C<sub>17</sub>H<sub>16</sub>O<sub>2</sub> (space group P2<sub>1</sub>, monoclinic) | r2SCAN+rVV10 | formation energy -0.13 eV per atom
Zr<sub>5</sub>Pb<sub>3</sub> (space group P6<sub>3</sub>/mcm, hexagonal) | revPBE | formation energy -0.23 eV per atom; vs experimental value: formation enthalpy = -404.8 kJ/mol (high-temperature direct synthesis calorimetry)
CoPt<sub>3</sub>Ni<sub>4</sub> (space group P4/mmm, tetragonal) | MS-PBEl (remark: doubtful: it includes the strain energy of another functional's geometry) | formation energy -0.09 eV per atom
CsRb₂IrCl₆ (space group Pmmn, #59) | r2SCAN+rVV10 | formation energy -1.69 eV per atom